DFT results

1. Ce3NiS6 in Cmc21, No. 36: DFT-r2SCAN energy above the ground-state hull 54 meV atom⁻¹, cohesive energy of the solid 5.32 eV atom⁻¹, N(EF) 1.41 per eV per atom, Sommerfeld parameter γ from the bare DOS at EF 33.3 mJ/(mol K²), calculated density 4.62 g/cm^3
2. VSn in I4/mmm, No. 139: DFT-r2SCAN energy above the ground-state hull 77 meV atom⁻¹, cohesive energy of the solid 4.02 eV atom⁻¹, N(EF) 0.55 per eV per atom, Sommerfeld parameter γ from the bare DOS at EF 2.62 mJ/(mol K²), calculated density 7.18 g/cm^3, heat of formation with spin-orbit effects included -0.049 eV atom⁻¹
3. LiCuPu2O8 in Cmmm, No. 65: r2SCAN+U energy above the ground-state hull 155 meV atom⁻¹, N(EF) 0.03 per eV per atom, Sommerfeld parameter γ from the bare DOS at EF 1.0 mJ/(mol K²), calculated density 7.96 g/cm^3, electronic density of states N(EF) with SO coupling 0.04 per eV per atom
4. V5Ge3 in P63/mcm, No. 193: DFT-r2SCAN energy above the ground-state hull 39 meV atom⁻¹, cohesive energy of the solid 4.76 eV atom⁻¹, N(EF) 0.69 per eV per atom, Sommerfeld parameter γ from the bare DOS at EF 12.96 mJ/(mol K²), calculated density 6.85 g/cm^3
5. CaNiZn4 in Pmma, No. 51: DFT-r2SCAN energy above the ground-state hull 68 meV atom⁻¹, cohesive energy of the solid 2.33 eV atom⁻¹, N(EF) 0.45 per eV per atom, Sommerfeld parameter γ from the bare DOS at EF 6.36 mJ/(mol K²), calculated density 5.98 g/cm^3
6. Sc5As3 in Pnma, No. 62: DFT-r2SCAN energy above the ground-state hull 0.0 meV atom⁻¹, cohesive energy of the solid 4.84 eV atom⁻¹, N(EF) 0.71 per eV per atom, Sommerfeld parameter γ from the bare DOS at EF 13.28 mJ/(mol K²), calculated density 4.71 g/cm^3
7. La2ZnAl3 in P63/mmc, No. 194: DFT-r2SCAN energy above the ground-state hull 34 meV atom⁻¹, cohesive energy of the solid 3.83 eV atom⁻¹, N(EF) 0.40 per eV per atom, Sommerfeld parameter γ from the bare DOS at EF 5.70 mJ/(mol K²), calculated density 5.33 g/cm^3
8. CaV2Ga4 in I4/mmm: DFT-r2SCAN energy above the ground-state hull 0.0 meV atom⁻¹, cohesive energy of the solid 3.69 eV atom⁻¹, N(EF) 0.19 per eV per atom, Sommerfeld parameter γ from the bare DOS at EF 3.08 mJ/(mol K²), calculated density 5.94 g/cm^3
9. MgAgIn in I4mm, No. 107: DFT-r2SCAN energy above the ground-state hull 44 meV atom⁻¹, cohesive energy of the solid 2.44 eV atom⁻¹, N(EF) 0.26 per eV per atom, Sommerfeld parameter γ from the bare DOS at EF 1.83 mJ/(mol K²), calculated density 6.76 g/cm^3
10. Sc4CSb2 in I4/mmm: DFT-r2SCAN energy above the ground-state hull 0.0 meV atom⁻¹, cohesive energy of the solid 5.11 eV atom⁻¹, N(EF) 0.70 per eV per atom, Sommerfeld parameter γ from the bare DOS at EF 11.55 mJ/(mol K²), calculated density 4.93 g/cm^3, heat of formation with spin-orbit effects included -0.992 eV atom⁻¹
11. VGa in P4/mmm, No. 123: DFT-r2SCAN energy above the ground-state hull 0.0 meV atom⁻¹, cohesive energy of the solid 4.06 eV atom⁻¹, N(EF) 0.50 per eV per atom, Sommerfeld parameter γ from the bare DOS at EF 2.38 mJ/(mol K²), calculated density 6.98 g/cm^3
12. ScPdAg in Cmcm, No. 63: DFT-r2SCAN energy above the ground-state hull 8 meV atom⁻¹, cohesive energy of the solid 4.27 eV atom⁻¹, N(EF) 0.51 per eV per atom, Sommerfeld parameter γ from the bare DOS at EF 3.63 mJ/(mol K²), calculated density 8.21 g/cm^3
13. CaGaGe in Imm2, No. 44: DFT-r2SCAN energy above the ground-state hull 43 meV atom⁻¹, cohesive energy of the solid 3.51 eV atom⁻¹, N(EF) 0.25 per eV per atom, Sommerfeld parameter γ from the bare DOS at EF 1.77 mJ/(mol K²), calculated density 4.55 g/cm^3
14. Tl3CrSe4 in I-43m: r2SCAN+rVV10 energy above the ground-state hull 90 meV atom⁻¹, cohesive energy of the solid 3.16 eV atom⁻¹, N(EF) 0.18 per eV per atom, Sommerfeld parameter γ from the bare DOS at EF 3.28 mJ/(mol K²), calculated density 7.24 g/cm^3, heat of formation with spin-orbit effects included -0.407 eV atom⁻¹
15. CuPdO2 in Pmmm, No. 47: DFT-r2SCAN energy above the ground-state hull 47 meV atom⁻¹, cohesive energy of the solid 4.08 eV atom⁻¹, N(EF) 0.28 per eV per atom, Sommerfeld parameter γ from the bare DOS at EF 2.64 mJ/(mol K²), calculated density 7.19 g/cm^3
16. Sc4GaSnO in Cmcm, No. 63: DFT-r2SCAN energy above the ground-state hull 65 meV atom⁻¹, cohesive energy of the solid 4.95 eV atom⁻¹, N(EF) 0.53 per eV per atom, Sommerfeld parameter γ from the bare DOS at EF 8.68 mJ/(mol K²), calculated density 4.69 g/cm^3, heat of formation with spin-orbit effects included -1.375 eV atom⁻¹
17. SrPtP2 in Cmcm, No. 63: DFT-r2SCAN energy above the ground-state hull 46 meV atom⁻¹, cohesive energy of the solid 4.60 eV atom⁻¹, N(EF) 0.21 per eV per atom, Sommerfeld parameter γ from the bare DOS at EF 1.96 mJ/(mol K²), calculated density 6.88 g/cm^3, heat of formation with spin-orbit effects included -1.024 eV atom⁻¹
18. EuCo3O6 in C2/m, No. 12: r2SCAN+U energy above the ground-state hull 23 meV atom⁻¹, N(EF) 0.22 per eV per atom, Sommerfeld parameter γ from the bare DOS at EF 5.2 mJ/(mol K²), calculated density 6.34 g/cm^3
19. Ba2Mg3Au2 in C2/m, No. 12: DFT-r2SCAN energy above the ground-state hull 26 meV atom⁻¹, cohesive energy of the solid 2.79 eV atom⁻¹, N(EF) 0.63 per eV per atom, Sommerfeld parameter γ from the bare DOS at EF 10.43 mJ/(mol K²), calculated density 6.11 g/cm^3, heat of formation with spin-orbit effects included -0.509 eV atom⁻¹
20. Ba3Pd4Bi2As2 in P-3m1, No. 164: r2SCAN+rVV10 energy above the ground-state hull 95 meV atom⁻¹, cohesive energy of the solid 4.05 eV atom⁻¹, N(EF) 0.46 per eV per atom, Sommerfeld parameter γ from the bare DOS at EF 11.9 mJ/(mol K²), calculated density 7.80 g/cm^3, heat of formation with spin-orbit effects included -0.796 eV atom⁻¹
21. Magnéli phase V6O11: DFT-r2SCAN energy above the ground-state hull 0.0 meV atom⁻¹, cohesive energy of the solid 6.15 eV atom⁻¹, N(EF) 0.27 per eV per atom, Sommerfeld parameter γ from the bare DOS at EF 10.7 mJ/(mol K²), calculated density 4.72 g/cm^3
22. VMn3Pd12 in P4/mmm: DFT-r2SCAN energy above the ground-state hull 5 meV atom⁻¹, cohesive energy of the solid 4.32 eV atom⁻¹, N(EF) 0.79 per eV per atom, Sommerfeld parameter γ from the bare DOS at EF 29.8 mJ/(mol K²), calculated density 10.5 g/cm^3
23. Cm2Tl3Pb3 in Pmmm, No. 47: DFT-r2SCAN energy above the ground-state hull 0.0 meV atom⁻¹, cohesive energy of the solid 3.11 eV atom⁻¹, N(EF) 0.52 per eV per atom, Sommerfeld parameter γ from the bare DOS at EF 1.49 ×10⁻⁴ k_B/K per atom, calculated density 12.74 g/cm^3, net magnetic moment 0.00 μB per formula unit
24. Hf3Zr in P63/mmc, No. 194: DFT-r2SCAN energy above the ground-state hull 17 meV atom⁻¹, cohesive energy of the solid 6.19 eV atom⁻¹, N(EF) 0.63 per eV per atom, Sommerfeld parameter γ from the bare DOS at EF 5.96 mJ/(mol K²), calculated density 11.49 g/cm^3, heat of formation with spin-orbit effects included 0.005 eV atom⁻¹
25. ZnGa6Al12 in R-3, No. 148: DFT-r2SCAN energy above the ground-state hull 116 meV atom⁻¹, cohesive energy of the solid 3.13 eV atom⁻¹, N(EF) 0.36 per eV per atom, Sommerfeld parameter γ from the bare DOS at EF 16.1 mJ/(mol K²), calculated density 4.07 g/cm^3
26. Sc2Au3Al5 in Cmc21, No. 36: DFT-r2SCAN energy above the ground-state hull 0.0 meV atom⁻¹, cohesive energy of the solid 4.29 eV atom⁻¹, N(EF) 0.28 per eV per atom, Sommerfeld parameter γ from the bare DOS at EF 6.6 mJ/(mol K²), calculated density 7.64 g/cm^3, heat of formation with spin-orbit effects included -0.703 eV atom⁻¹
27. ZrTiSi2Se2 in P4mm, No. 99: DFT-r2SCAN energy above the ground-state hull 13 meV atom⁻¹, cohesive energy of the solid 5.19 eV atom⁻¹, N(EF) 0.13 per eV per atom, Sommerfeld parameter γ from the bare DOS at EF 1.80 mJ/(mol K²), calculated density 5.40 g/cm^3
28. PrFe4Sb12 in Im-3: DFT-r2SCAN energy above the ground-state hull 60 meV atom⁻¹, N(EF) 0.21 per eV per atom, Sommerfeld parameter γ from the bare DOS at EF 8.5 mJ/(mol K²), calculated density 7.84 g/cm^3, net magnetisation without the 4f contribution 0.00 μB per formula unit, heat of formation with spin-orbit effects included -0.107 eV atom⁻¹
29. Au2Bi in I4/mmm, No. 139: DFT-r2SCAN energy above the ground-state hull 123 meV atom⁻¹, cohesive energy of the solid 2.93 eV atom⁻¹, N(EF) 0.34 per eV per atom, Sommerfeld parameter γ from the bare DOS at EF 2.43 mJ/(mol K²), calculated density 15.42 g/cm^3, heat of formation with spin-orbit effects included 0.178 eV atom⁻¹ [measured: Au2Bi (maldonite, Fd-3m): density 15.46 g/cm³; Au2Bi (Fd-3m): Sommerfeld coefficient 2.301 mJ/(mol K²) (by low-temperature heat capacity, on a single crystal)]
30. Ti2Ta2C3 in C2/m, No. 12: DFT-r2SCAN energy above the ground-state hull 21 meV atom⁻¹, cohesive energy of the solid 7.75 eV atom⁻¹, N(EF) 0.29 per eV per atom, Sommerfeld parameter γ from the bare DOS at EF 4.69 mJ/(mol K²), calculated density 9.73 g/cm^3, heat of formation with spin-orbit effects included -0.874 eV atom⁻¹
31. LaIrPdGe2 in I-4m2, No. 119: DFT-r2SCAN energy above the ground-state hull 84 meV atom⁻¹, cohesive energy of the solid 5.39 eV atom⁻¹, N(EF) 0.88 per eV per atom, Sommerfeld parameter γ from the bare DOS at EF 10.35 mJ/(mol K²), calculated density 10.11 g/cm^3, heat of formation with spin-orbit effects included -0.804 eV atom⁻¹
32. ZrNbGeC in P-3m1: DFT-r2SCAN energy above the ground-state hull 53 meV atom⁻¹, cohesive energy of the solid 6.65 eV atom⁻¹, N(EF) 0.36 per eV per atom, Sommerfeld parameter γ from the bare DOS at EF 3.40 mJ/(mol K²), calculated density 7.23 g/cm^3